Compound, Space group, Case, Method, Remark, Result, experimental value
K2Cu2Cl5, Ima2, -, r2SCAN+rVV10, -, convex hull distance ΔE_hull 0.0 meV per atom; energy of cohesion 3.30 eV per atom; N(E_F) 0.37 per eV per atom; γ_bare 7.83 mJ/(mol K²); ρ_calc 2.90 g cm⁻³, -
Ni2PdF6, P42/mnm, -, r2SCAN+U, -, entropy of lattice vibrations at 50 K 12.6 J/(mol K); entropy of lattice vibrations at 100 K 53.1 J/(mol K); entropy of lattice vibrations at 200 K 140.4 J/(mol K); entropy of lattice vibrations at 298 K 211.5 J/(mol K); entropy of lattice vibrations at 600 K 354.6 J/(mol K); entropy of lattice vibrations at 1000 K 466.2 J/(mol K), -
Ba(N₃)₂ (barium azide), P2₁/m, -, r2SCAN meta-GGA, -, entropy of lattice vibrations at 50 K 18.9 J/(mol K); entropy of lattice vibrations at 100 K 58.8 J/(mol K); entropy of lattice vibrations at 200 K 122.5 J/(mol K); entropy of lattice vibrations at 298 K 167.3 J/(mol K); entropy of lattice vibrations at 600 K 259.7 J/(mol K); entropy of lattice vibrations at 1000 K 336.7 J/(mol K), -
Ba₂Nb₁₅O₃₂, R-3, -, r2SCAN meta-GGA, -, entropy of lattice vibrations at 50 K 74 J/(mol K); entropy of lattice vibrations at 100 K 245 J/(mol K); entropy of lattice vibrations at 200 K 632 J/(mol K); entropy of lattice vibrations at 298 K 975 J/(mol K); entropy of lattice vibrations at 600 K 1715 J/(mol K); entropy of lattice vibrations at 1000 K 2313 J/(mol K), -
Cu₆Sn₅ with 5 of 12 Cu atoms replaced by Ag, -, -, r2SCAN meta-GGA, -, ΔV/V on formation from the elements -2.15 %; enthalpy of formation 0.00110 eV/atom; energy relative to competing phases 0.038 eV/atom, -
Mn₂C, Pnnm, -, r2SCAN meta-GGA, -, heat capacity at constant volume (50 K) 7.2 J/(mol K); heat capacity at constant volume (100 K) 25.2 J/(mol K); heat capacity at constant volume (200 K) 47.4 J/(mol K); heat capacity at constant volume (298 K) 58.5 J/(mol K); heat capacity at constant volume (600 K) 69.9 J/(mol K); heat capacity at constant volume (1000 K) 72.9 J/(mol K), -
perovskite potassium cobalt fluoride (KCoF3), -, -, r2SCAN+U, -, entropy of lattice vibrations at 50 K 11.0 J/(mol K); entropy of lattice vibrations at 100 K 42.5 J/(mol K); entropy of lattice vibrations at 200 K 100.0 J/(mol K); entropy of lattice vibrations at 298 K 142.5 J/(mol K); entropy of lattice vibrations at 600 K 224.5 J/(mol K); entropy of lattice vibrations at 1000 K 287.0 J/(mol K), "standard entropy = 39.4 cal/(mol K) (298.15 K, calorimetry)"
SrO, P63/mmc, -, PET-OMAD-S (machine-learned potential), -, lowest Γ-point phonon frequency excluding acoustic modes (imaginary reported as negative) 113.1 cm⁻¹; average linear thermal expansion coefficient at 300 K 11.64 ppm/K; α_⊥c(300 K) 9.371 ppm/K; linear thermal expansion coefficient parallel to the c axis at 300 K 16.19 ppm/K; Grüneisen parameter at 300 K 1.347; C_p at 300 K 45.44 J/(mol K), "SrO (Fm-3m): linear thermal expansion coefficient = 13.7 10⁻⁶/K (295 K, compiled room-temperature measurements), linear thermal expansion coefficient = 13.9 10⁻⁶/K (293 to 1473 K), heat capacity = 45 J/(mol K) (298 K); SrO (cubic, Fm-3m): linear thermal expansion coefficient = 13.53 10⁻⁶/K (298 to 1273 K); SrO (rock salt, Fm-3m): Grüneisen parameter = 1.743 (298 K, thermodynamic, from expansion, bulk modulus and heat capacity)"
Ti₂AgAl₃, R-3m, -, r2SCAN meta-GGA, -, convex hull distance ΔE_hull 63 meV per atom; energy of cohesion 4.16 eV per atom; N(E_F) 0.40 per eV per atom; γ_bare 5.70 mJ/(mol K²); ρ_calc 4.85 g cm⁻³, -
Mo₅C₂, C2/c, -, r2SCAN meta-GGA, -, convex hull distance ΔE_hull 51 meV per atom; energy of cohesion 6.26 eV per atom; N(E_F) 0.60 per eV per atom; γ_bare 9.87 mJ/(mol K²); ρ_calc 9.23 g cm⁻³, -
Sc₃Mg₁₃, Amm2, -, r2SCAN meta-GGA, -, convex hull distance ΔE_hull 10 meV per atom; energy of cohesion 2.16 eV per atom; N(E_F) 0.66 per eV per atom; γ_bare 25.0 mJ/(mol K²); ρ_calc 2.05 g cm⁻³, -
Hf₆MnTe₂, P-62m, -, r2SCAN meta-GGA, -, convex hull distance ΔE_hull 35 meV per atom; energy of cohesion 5.49 eV per atom; N(E_F) 0.49 per eV per atom; γ_bare 10.44 mJ/(mol K²); ρ_calc 12.34 g cm⁻³; heat of formation with spin-orbit effects included -0.383 eV per atom, -
ScRh2Sn, P4/mmm, -, PBEsol+DMFT, doubtful: the result may owe much to the strain of another method's geometry, γ 4.532 mJ/(mol K²), -
Sc₄AuGa₃, P4/mmm, -, r2SCAN meta-GGA, -, convex hull distance ΔE_hull 40 meV per atom; energy of cohesion 4.19 eV per atom; N(E_F) 0.53 per eV per atom; γ_bare 10.00 mJ/(mol K²); ρ_calc 6.44 g cm⁻³; heat of formation with spin-orbit effects included -0.697 eV per atom, -
FeCo₄Ga, C2/m, -, "r2SCAN, harmonic, at constant volume", -, harmonic phonon specific heat C_ph at 298 K using the r2SCAN functional 136.8 J/(mol K), -
CaFe₂Si₂, I4/mmm, -1% uniaxial strain along [001], PBEsol+DMFT, -, γ 17.250 mJ/(mol K²), -
GaPO₄ (gallium phosphate), C222₁, -, PET-OMAD-S (machine-learned potential), -, lowest Γ-point phonon frequency excluding acoustic modes (imaginary reported as negative) 55.04 cm⁻¹; average linear thermal expansion coefficient at 300 K 25.78 ppm/K; Grüneisen parameter at 300 K 0.651; C_p at 300 K 99.84 J/(mol K); entropy at 298.15 K 110.70 J/(mol K), "GaPO4 (P3121): standard entropy = 105 J/(mol K) (298 K); GaPO4 (alpha-quartz type, P3121): heat capacity = 92.4 J/(mol K) (single crystal, 298 K); GaPO4 (high cristobalite, cubic, F-43m): linear thermal expansion coefficient = 7.17 10⁻⁶/K (above transition at 605 C, high-temperature XRD)"
Ca₂YNbO₆, P2₁/c, -, r2SCAN meta-GGA, -, heat capacity at constant volume (50 K) 29 J/(mol K); heat capacity at constant volume (100 K) 86 J/(mol K); heat capacity at constant volume (200 K) 163 J/(mol K); heat capacity at constant volume (298 K) 200 J/(mol K); heat capacity at constant volume (600 K) 235 J/(mol K); heat capacity at constant volume (1000 K) 244 J/(mol K), -
In₇Te₁₀, R32, -, r2SCAN+rVV10, -, entropy of lattice vibrations at 50 K 180 J/(mol K); entropy of lattice vibrations at 100 K 379 J/(mol K); entropy of lattice vibrations at 200 K 639 J/(mol K); entropy of lattice vibrations at 298 K 802 J/(mol K); entropy of lattice vibrations at 600 K 1095 J/(mol K); entropy of lattice vibrations at 1000 K 1311 J/(mol K), -
Au₆ZnSb, P4/mmm, -, r2SCAN meta-GGA, -, convex hull distance ΔE_hull 96 meV per atom; energy of cohesion 3.06 eV per atom; N(E_F) 0.33 per eV per atom; γ_bare 6.24 mJ/(mol K²); ρ_calc 15.64 g cm⁻³; heat of formation with spin-orbit effects included 0.014 eV per atom, -
Sn₃Te₄, R-3m, -, "r2SCAN+rVV10, harmonic, at constant volume", -, harmonic phonon specific heat C_ph at 298 K using the r2SCAN functional 171.5 J/(mol K), -
Co₅Pt₂, C2/m, -, PBEsol+DMFT, -, γ 108.57 mJ/(mol K²), -
AgTe₃, I4/mmm, -, r2SCAN+rVV10, -, convex hull distance ΔE_hull 38 meV per atom; energy of cohesion 2.66 eV per atom; N(E_F) 0.41 per eV per atom; γ_bare 3.88 mJ/(mol K²); ρ_calc 7.21 g cm⁻³; heat of formation with spin-orbit effects included 0.011 eV per atom, -
Cu₂RhSe₄, P2/m, -, PBEsol+DMFT, -, γ 9.184 mJ/(mol K²), -